Simulation summary

formula, space group, functional, result, measured
BaAsF5, #2, r2SCAN with spin–orbit coupling, electronic band gap at the r2SCAN+SOC level 5.91 eV, -
C15H15N5O2, #2, r2SCAN+rVV10 shifted to the HSE06 gap, theoretical absorption threshold measured from the band-gap energy 0.00 eV; lowest photon energy with direct absorption coefficient α_dir ≥ 10 μm⁻¹ 2.12 eV; photovoltaic efficiency limit of a 0.5 μm film from direct optical transitions 21.2 %, -
B20 RuGe, #198, r2SCAN+rVV10, theoretical direct band gap 0.30 eV, "band gap 0.15 eV (B20 cubic, ceramic, electrical resistivity)"
BaPtSnGe2, #107, DFT-PBEsol, D(E) averaged from about 0.4 eV below to about 0.4 eV above E_F 0.357 states/eV per atom; G_H 37.91 GPa; VRH Young's modulus 98.59 GPa; single-crystal elastic constant C11 132.0 GPa; single-crystal elastic constant C12 56.77 GPa; single-crystal elastic constant C13 58.60 GPa, -